Calculated properties

r2SCAN+rVV10 run on rhombohedral thallium bismuth telluride (TlBiTe2) (space group R-3m), (10-14)-oriented surface finished: surface semilocal ionisation energy = 4.43 eV, surface semilocal electron affinity = 4.00 eV
r2SCAN run on KSbB2O6 (space group Cc) finished: elastic constant (C46) = 36.0 GPa
r2SCAN run on rhombohedral Nb2Cr3Mn intermetallic (space group R-3m) finished: mean Bader charge (Nb) = 0.73 e, mean Bader charge (Cr) = -0.31 e, mean Bader charge (Mn) = -0.53 e
r2SCAN+rVV10 with HSE06 band edges run on orthorhombic barium magnesium bismuth antimonide (Ba2MgBiSb) (space group Cmc21), Cr_Mg center finished: transition level above valence band (+1/0) = 0.17 eV, transition level below conduction band (+1/0) = 1.02 eV, transition level above valence band (0/-1) = 0.54 eV, transition level below conduction band (0/-1) = 0.66 eV
r2SCAN run on Ti3NbIn (space group Cmcm) finished: plasma frequency = 2.58 eV, rms Fermi velocity = 2.25 ×10⁵ m/s, resistivity times mean free path = 18.3 ×10⁻¹⁶ Ω m², lowest plasma frequency = 1.56 eV, highest plasma frequency = 3.01 eV, resistivity times mean free path along best axis = 13.9 ×10⁻¹⁶ Ω m²
SevenNet-l3i5 (machine-learned potential) run on tetragonal ScTa2Ga4 intermetallic (space group I4/mmm), biaxial ε∥ = -0.75%, (001) plane finished: volume = 17.7 Å³ per atom
r2SCAN with spin–orbit coupling run on tetragonal Cs2In3 intermetallic (space group I4/mmm), conduction electrons (remark: The undoped crystal's own electrons and holes change the coefficient by 10 μV/K or more up to 10¹⁹ per cm³ at 300 K, up to 10¹⁹ at 600 K and up to 10²⁰ at 900 K, and the second set's often at heavier doping and lower temperature too. Those values hang on the overlap, and on giving electrons and holes the same relaxation time. r2SCAN can close a real gap. HSE06 gives these bands a gap of 0.16 eV) finished: highest power factor over relaxation time (300 K) = 4.1 ×10¹⁰ W/(m K² s), highest power factor over relaxation time (600 K) = 8.5 ×10¹⁰ W/(m K² s), highest power factor over relaxation time (900 K) = 16 ×10¹⁰ W/(m K² s)
HSE06 run on CsPb(CO3)F (space group P-6m2), (10-11) surface, ending in F over Pb, from the bulk band edges finished: surface electron affinity = 2.25 eV
r2SCAN+rVV10 run on hexagonal LaBr3 (space group P63/m) finished: mean on site force constant (La) = 103 N/m, mean on site force constant (Br) = 63 N/m
HSE06 run on tetragonal TiAgAl2 intermetallic (space group P4/mmm), v_Ti (q = 0) center, pure-element reservoirs, 32-atom supercell (remark: doubtful: it includes the strain energy of another functional's geometry) finished: defect formation energy = 2.13 eV
r2SCAN run on tetragonal MgCdGe2P4(001) surface (space group I-4), half a plane of P termination above MgGe, from the bulk band edges finished: surface electron affinity = 3.85 eV
r2SCAN with HSE06 band edges run on M'-type LuTaO4, Cl_O center, 4g site at (0.25, 0.08, 0.59) (remark: further charges may be stable) finished: zero phonon line (hole capture at charge 0) = 4.84 eV, relaxation energy (hole capture at charge 0) = 0.82 eV, mean phonon energy (hole capture at charge 0) = 73 meV, lower bound on the Huang Rhys factor (hole capture at charge 0) = 11.1, classical barrier to nonradiative capture (hole capture at charge 0) = 4.96 eV, emission peak if radiative (hole capture at charge 0) = 4.02 eV
PET-MAD-S 1.6 (machine-learned potential) run on wolframite InNbO4 finished: lowest optical phonon at the zone centre (negative if imaginary) = 115.6 cm⁻¹
r2SCAN run on tetragonal CoNi3 intermetallic (space group I4/mmm) finished: volume = 10.6 Å³ per atom
HSE06 with spin-orbit coupling run on γ-Sn3N4 finished: calculated band gap = 1.71 eV [experiment: band gap = 1.6 eV (powder, soft X-ray absorption and emission spectroscopy)]
r2SCAN+rVV10 run on monoclinic hafnium tin oxide (Hf2SnO6) (space group P21/c) finished: volume = 11.7 Å³ per atom
r2SCAN+U run on tetragonal vanadium tungsten oxide (VWO4) (space group P-421m) finished: bulk modulus = 234 GPa
r2SCAN+U run on SmBiV2W2O12 (space group Pc) (remark: 4f moments left out) finished: largest atomic moment = 1.48 μB, magnetisation = 0.21 T, lead of parallel spins over the best other order = 2 meV per magnetic atom
r2SCAN+rVV10 run on Rb2Sc2PaTe6 (space group C2/m) finished: magnetisation = 0.028 T
DD-RSH-CAM run on wurtzite AlN (space group P63mc), Mg on Al's site (remark: further charges may be stable) finished: emission width at 300 K (electron capture at charge 0) = 0.63 eV
r2SCAN run on orthorhombic Ti3Pd3Pt2 intermetallic (space group Pmmm) finished: states at Fermi level with spin-orbit coupling = 0.54 per eV per atom
PBEsol run on cubic MgRhPdZn intermetallic (space group F-43m) finished: lowest optical phonon at the zone centre (negative if imaginary) = 161.0 cm⁻¹
HSE06 run on rhombohedral lithium manganese chloride (LiMnCl3) (space group R-3) finished: calculated band gap = 5.22 eV
r2SCAN run on orthorhombic yttrium vanadium oxide (Y3VO6) (space group Cmc21) (remark: the magnetic order is undecided) finished: largest atomic moment = 1.42 μB, magnetisation = 0.17 T, lead of parallel spins over the best other order = 0.0 meV per magnetic atom
r2SCAN run on CoIrGaAl (space group F-43m) finished: mean Bader charge (Co) = -0.36 e, mean Bader charge (Ir) = -2.40 e, mean Bader charge (Ga) = 0.62 e, mean Bader charge (Al) = 2.15 e
HSE06 run on tetragonal calcium vanadium oxide (Ca2V2O7) (space group P41212) finished: calculated band gap = 4.83 eV [experiment: Ca2V2O7 (P-1): band gap = 2.67 eV (powder, UV-visible absorption edge)]
r2SCAN+rVV10 run on tetragonal Rb2HfBr2Cl4 (space group I4/mmm) finished: distance to the next valence band = 0.00 eV
r2SCAN run on BaMn2Sn2 (space group I4/mmm) finished: interband ε2 (3 eV) = 14, interband ε2 (5 eV) = 7.5
PBEsol+DMFT run on Cr5Mn (space group Cmmm) finished: largest lasting moment of a d shell in the paramagnet = 0.354 μB, largest instantaneous moment of a d shell = 1.985 μB, mass enhancement of the quasiparticles = 1.315
r2SCAN+rVV10 run on YMgIn (space group P-62m) finished: calculated band gap = 0.00 eV
r2SCAN+rVV10 run on rhombohedral InSbSi2Te6 (space group R3) finished: bulk modulus = 25 GPa
r2SCAN run on Nb6VPd (space group I4/mmm) finished: elastic constant (C11) = 231 GPa, elastic constant (C12) = 138 GPa, elastic constant (C13) = 139 GPa, elastic constant (C33) = 264 GPa, elastic constant (C44) = 42.6 GPa, elastic constant (C66) = 54.7 GPa